First-principles data

Ti2VAu [Ama2] by PBEsol+DMFT => γ 12.520 mJ/(mol K²)
Y2CoNi3Si4 [P-4m2] by r²SCAN => energy above hull (E_hull) 7 meV per atom, energy of cohesion 5.40 eV/atom, density of states at the Fermi level 0.43 per eV per atom, unenhanced Sommerfeld coefficient γ 10.2 mJ/(mol K²), density 5.96 g/cm³
Ni2Ru2Ir5 [P-1] by r²SCAN => energy above hull (E_hull) 56 meV per atom, energy of cohesion 6.37 eV/atom, density of states at the Fermi level 1.05 per eV per atom, unenhanced Sommerfeld coefficient γ 22.32 mJ/(mol K²), density 17.75 g/cm³, ΔE_f with SOC 0.008 eV/atom
BaSr12Ag6 [Im-3] by r²SCAN => energy above hull (E_hull) 39 meV per atom, energy of cohesion 2.30 eV/atom, density of states at the Fermi level 0.70 per eV per atom, unenhanced Sommerfeld coefficient γ 31.5 mJ/(mol K²), density 3.82 g/cm³
V2Se3 [R-3c] by PBEsol+DMFT (remark: not the ground state) => γ 27.025 mJ/(mol K²)
calcium tungstate (CaWO4) [I41/a] by r²SCAN => linear CTE α_avg (300 K) 10.56 ppm/K, Grüneisen parameter at 300 K 1.128, constant-pressure heat capacity (Cp) at 300 K 113.52 J/(mol K), S(298.15 K) 124.80 J/(mol K) [experiment: linear thermal expansion coefficient = 14.1 10⁻⁶/K (scheelite, polycrystal, 298 to 1123 K, dilatometry), Grüneisen parameter = 1.177 (tetragonal, 293 K, Hill average of measured adiabatic single-crystal elastic constants), heat capacity = 114.1 J/(mol K) (single crystal, 298.15 K, adiabatic calorimetry), standard entropy = 126.4 J/(mol K) (single crystal, 298 K)]
CoCu3 [Pmmn] by PBEsol+DMFT (remark: not the ground state) => γ 31.380 mJ/(mol K²)
Na2BaCuV2O8 [C2/c] by r²SCAN => vibrational contribution to the entropy at 50 K 25 J/(mol K), vibrational contribution to the entropy at 100 K 91 J/(mol K), vibrational contribution to the entropy at 200 K 218 J/(mol K), vibrational contribution to the entropy at 298 K 318 J/(mol K), vibrational contribution to the entropy at 600 K 528 J/(mol K), vibrational contribution to the entropy at 1000 K 697 J/(mol K)
YCoSi [Pnma] by r²SCAN => energy of cohesion 5.17 eV/atom, density of states at the Fermi level 0.70 per eV per atom, unenhanced Sommerfeld coefficient γ 4.92 mJ/(mol K²), density 5.80 g/cm³
Y3Cu11Si4 [P63/mmc] by r²SCAN => energy above hull (E_hull) 89 meV per atom, energy of cohesion 4.44 eV/atom, density of states at the Fermi level 0.34 per eV per atom, unenhanced Sommerfeld coefficient γ 14.2 mJ/(mol K²), density 6.89 g/cm³
Zr2NiAl2 [C2/c] by r²SCAN => energy above hull (E_hull) 99 meV per atom, energy of cohesion 5.17 eV/atom, density of states at the Fermi level 0.87 per eV per atom, unenhanced Sommerfeld coefficient γ 10.20 mJ/(mol K²), density 5.61 g/cm³
TaRuAs [Pnma] by r²SCAN => energy above hull (E_hull) 84 meV per atom, energy of cohesion 6.15 eV/atom, density of states at the Fermi level 0.22 per eV per atom, unenhanced Sommerfeld coefficient γ 1.53 mJ/(mol K²), density 13.03 g/cm³, ΔE_f with SOC -0.435 eV/atom
Ca2AgAl [P4/mmm] by r²SCAN => energy above hull (E_hull) 76 meV per atom, energy of cohesion 2.88 eV/atom, density of states at the Fermi level 0.61 per eV per atom, unenhanced Sommerfeld coefficient γ 5.80 mJ/(mol K²), density 3.51 g/cm³
amorphous In0.88Zn0.12O1.44 by r2SCAN+rVV10 (remark: a learned potential made the glass) => vibrational entropy (300 K) 2.74 k_B per atom, zero-point energy (ZPE) 59.1 meV per atom
YRu2P2 [I4/mmm] by PBEsol+DMFT => γ 4.715 mJ/(mol K²)
Rh3Al [I4/mmm] by r²SCAN => energy above hull (E_hull) 67 meV per atom, energy of cohesion 5.49 eV/atom, density of states at the Fermi level 0.66 per eV per atom, unenhanced Sommerfeld coefficient γ 6.16 mJ/(mol K²), density 10.2 g/cm³ [experiment: Rh3Al (phase not stated): density = 10.089 g/cm³ (X-ray)]